* monoclinic Ca3PCl3 [Pm, #6], on the lattice of Cd3PCl3: DFT-PBEsol (remark: without LO-TO splitting) highest phonon wavenumber at q = 0 (without LO–TO splitting) 358 1/cm
* CuPt-ordered GaAlAs2 [R3m, #160], at 0.5 GPa: DFT-r2SCAN (remark: without LO-TO splitting) highest phonon wavenumber at q = 0 (without LO–TO splitting) 367 1/cm
* B35 iron germanide, -2.4% uniaxial strain along [1-100]: PET-OMat-S (machine-learned potential) (remark: without LO-TO splitting) highest phonon wavenumber at q = 0 (without LO–TO splitting) 324 1/cm [measured: unstrained FeGe (cubic B20, P213): highest zone-centre phonon = 290 cm⁻¹ (single crystal, far-infrared reflectivity)]
* tetragonal ScNb2Mg [P4/mmm, #123]: PET-OMat-S (machine-learned potential) (remark: without LO-TO splitting) highest phonon wavenumber at q = 0 (without LO–TO splitting) 316 1/cm
* rhombohedral bismuth [R-3m, #166]: PET-OMAD-S (machine-learned potential) (remark: without LO-TO splitting) highest phonon wavenumber at q = 0 (without LO–TO splitting) 91 1/cm [measured: highest zone-centre phonon = 90 cm⁻¹ (rhombohedral, single crystal, 300 K, Raman scattering)]
* rhombohedral ScGa2AlN4 [R-3m, #166]: DFT-PBEsol (remark: without LO-TO splitting) highest phonon wavenumber at q = 0 (without LO–TO splitting) 710 1/cm
* L21 Ni2CuSb: MACE-MPA-0 (machine-learned potential) (remark: without LO-TO splitting) highest phonon wavenumber at q = 0 (without LO–TO splitting) 175 1/cm
* tiemannite (mercury selenide): DFT-r2SCAN (remark: without LO-TO splitting) highest phonon wavenumber at q = 0 (without LO–TO splitting) 115 1/cm [measured: highest zone-centre phonon = 133 cm⁻¹ (90 K, Raman scattering)]
* PbFe3(PO4)(SO4)(OH)6 [R3m]: r2SCAN+U (remark: without LO-TO splitting) highest phonon wavenumber at q = 0 (without LO–TO splitting) 3540 1/cm
* 1T-zirconium diselenide: BLYP (remark: it relaxed far from the starting structure; without LO-TO splitting) highest phonon wavenumber at q = 0 (without LO–TO splitting) 232 1/cm
* tetragonal CdHgS2 [P-4m2, #115], at 4 GPa: CHGNet 0.3.0 (machine-learned potential) (remark: without LO-TO splitting) highest phonon wavenumber at q = 0 (without LO–TO splitting) 308 1/cm
* hexagonal lead selenide (PbSe) [P63mc, #186]: r2SCAN+rVV10 (remark: without LO-TO splitting) highest phonon wavenumber at q = 0 (without LO–TO splitting) 186 1/cm
* antiperovskite La3AlC: DFT-r2SCAN (remark: has imaginary modes; without LO-TO splitting) highest phonon wavenumber at q = 0 (without LO–TO splitting) 137 1/cm
* RbK2Zn2F7 [I4/mmm]: DFT-r2SCAN (remark: without LO-TO splitting) highest phonon wavenumber at q = 0 (without LO–TO splitting) 405 1/cm
* orthorhombic Sr2La2O5 [Cmce, #64]: DFT-HSE06 (remark: without LO-TO splitting) highest phonon wavenumber at q = 0 (without LO–TO splitting) 525 1/cm
* Hf6NiGa2 [P-62m]: DFT-PBEsol (remark: without LO-TO splitting) highest phonon wavenumber at q = 0 (without LO–TO splitting) 221 1/cm